DFT results

* Ca6MgHg2 (Immm), pair: Hg Mg: PET-MAD, in a cluster expansion on structures that the potential relaxed and DFT didn't (remark: or higher) complete disordering temperature (MLIP-based cluster expansion) 4000 K
* CsCuO (Cmcm): DFT-r2SCAN calculated density 4.51 g/cm^3, energy relative to competing phases -59 meV atom⁻¹
* Ga2NP(1 0 0) (Pmn21), 5.2 Å film: PW91 conduction band minimum below the vacuum level 4.0 eV
* cubic SrZrO3 (Pm-3m): DFT-HSE06 average volume per atom 14 Å3/atom; vs expt.: SrZrO3 (Pnma): volume 13.79 Å³/atom (diffraction)
* Li2BeSi (F-43m): DFT-r2SCAN computed bandgap 0.5 eV
* FeNiB2 (Pmn21): DFT-r2SCAN computed bandgap 0.0 eV
* BeSi2As2 (I41/amd): PET-OMAD, quasi-harmonic to first order (on a structure that the potential relaxed and DFT didn't) orientationally averaged coefficient of linear thermal expansion α at room temperature from a machine-learned interatomic potential 5.8 ×10⁻⁶ K⁻¹, average coefficient of linear thermal expansion between 300 and 1000 K from a machine-learned interatomic potential 7.3 ×10⁻⁶ K⁻¹, Grüneisen parameter γ at room temperature (MLIP) 0.77, linear thermal expansion coefficient along the a axis at room temperature from a machine-learning potential 1.0 ×10⁻⁶ K⁻¹, linear thermal expansion coefficient along the b axis at room temperature from a machine-learned potential 1.0 ×10⁻⁶ K⁻¹, αc (300 K, MLIP) 15.5 ×10⁻⁶ K⁻¹
* ordered SnS1.5Se0.5 (P21/m), 2D form, 1 layer: rev-vdW-DF2 conduction band minimum below the vacuum level 5.5 eV
* TiP-type zirconium monoarsenide, +2% biaxial strain in the (0001) plane, other dimensions held: DFT-PBEsol mean nearest-neighbor separation 2.712 Å, min. Zr–1NN distance 2.678 Å, longest Zr–neighbour distance in the first coordination sphere 2.813 Å
* InAlSb2 (P-4m2), -1.5% biaxial strain in the (001) plane: DFT-PBEsol lowest optical-branch frequency at the BZ center (negative for an imaginary mode) 43.39 cm-1, Tr(κL)/3 at room temperature 12.39 W/mK, lattice thermal conductivity κ⊥ (normal to c) at room temperature 13.18 W/mK, lattice thermal conductivity κL along c at room temperature 10.81 W/mK, orientation-averaged phonon thermal conductivity at room temperature for isotopically pure material 12.47 W/mK
* rutile-type ZrO2 (P42/mnm): DFT-r2SCAN electron density-of-states effective mass 3.08 m_0, smallest principal value of the conduction-band effective mass tensor 0.91 m_0, m*e along the heaviest axis 1.05 m_0, energy of the next band above the CBM at the same k-point, relative to the CBM 0.19 eV, hole density-of-states effective mass 1.95 m_0, smallest principal effective mass of holes 1.89 m_0
* vanadyl molybdate (P4/nmm): DFT-PBEsol energy width of the frontier d-orbital band 1.47 eV, largest transfer integral within the frontier d-band manifold 0.179 eV, dimensionality of the network of ions linked by large transfer integrals 2, energy spread of the frontier d-orbital levels 0.00 eV
* potassium trifluorostannate(II) (R3c): DFT-PBEsol largest e33 over all crystal orientations 0.77 C/m2, dh 19.7 pC/N, maximum electromechanical coupling coefficient k_t² 32.7 %, minimum principal piezoelectric strain coefficient for a field along the polar axis -2.0 pC/N, highest piezoelectric coupling k² for thickness-shear vibration 57.5 %, highest e31,f of a substrate-clamped film 1.28 C/m2
* MnV4N5 (Cm): DFT-r2SCAN magnetization M 0.0 Bohr magnetons per atom
* β-scandium oxyhydroxide: DFT-r2SCAN optical dielectric constant 3.82, lowest optical phonon frequency at Γ 164 cm-1, maximum zone-center phonon frequency with LO-TO splitting 3216 cm-1, mean infrared-active phonon frequency 323 cm-1
* TiWSi (P3m1): DFT-PBEsol E_f 0.0 eV atom⁻¹